First-principles data

Within r²SCAN+rVV10, Rb3CePu3S8 (R-3m) is found to have a volume magnetization μ_0M of 0.39 T and an electron spin polarisation at ε_F of 100 %.
Within r²SCAN+rVV10, C6H8CuN6O8 (P21/c) is found to have a volume magnetization μ_0M of 0.046 T.
Within r²SCAN+U, AgCoCrF6 (P-31c) is found to have a volume magnetization μ_0M of 0.56 T.
CsCr(SO4)2 (P-3) was studied in r²SCAN+U, where its volume magnetization μ_0M equals 0.19 T. Experimentally, CsCr(SO4)2 (P-3) has a saturation moment per atom of 0.25 μB (powder, 1.8 K, magnetisation against field).
Within r²SCAN, CeIr2B2 (Fddd) is found to have a volume magnetization μ_0M of 0.17 T and an electron spin polarisation at ε_F of 29 %.
Ti3Rh2Sn3 (P-62m) was studied in r²SCAN, where its volume magnetization μ_0M equals 0.045 T and its electron spin polarisation at ε_F equals 7 %.
Within r²SCAN, KLi4Zn3F12 (Im-3) is found to have a volume magnetization μ_0M of 0.056 T and an electron spin polarisation at ε_F of -100 %.
KIn2CrCl6 (P21/c) was studied in r²SCAN+U+rVV10, where its volume magnetization μ_0M equals 0.13 T.
V3Ni2Pd2As4 (Pm) was studied in r²SCAN, where its volume magnetization μ_0M equals 0.11 T and its electron spin polarisation at ε_F equals 3 %.
Rb5Te2Cl2 (Cmce) was studied in r²SCAN+rVV10, where its volume magnetization μ_0M equals 0.033 T.
Within r²SCAN, Ce2PuN4 (Pbam) is found to have a volume magnetization μ_0M of 0.44 T.
Y2TaNbGe2 (P-4m2) was studied in r²SCAN, where its volume magnetization μ_0M equals 0.12 T and its electron spin polarisation at ε_F equals 37 %.
CsTi3Si2O(PO4)6 (C2/c) was studied in r²SCAN+U, where its volume magnetization μ_0M equals 0.023 T.
Fe2Rh5Pt (I4/mmm) was studied in r²SCAN, where its volume magnetization μ_0M equals 0.89 T and its electron spin polarisation at ε_F equals -4 %.
Within r²SCAN+rVV10, Cs3La2PuSe6 (C2/m) is found to have a volume magnetization μ_0M of 0.14 T.
Sc3Zr (P63/mmc) was studied in r²SCAN, where its volume magnetization μ_0M equals 0.20 T and its electron spin polarisation at ε_F equals -45 %.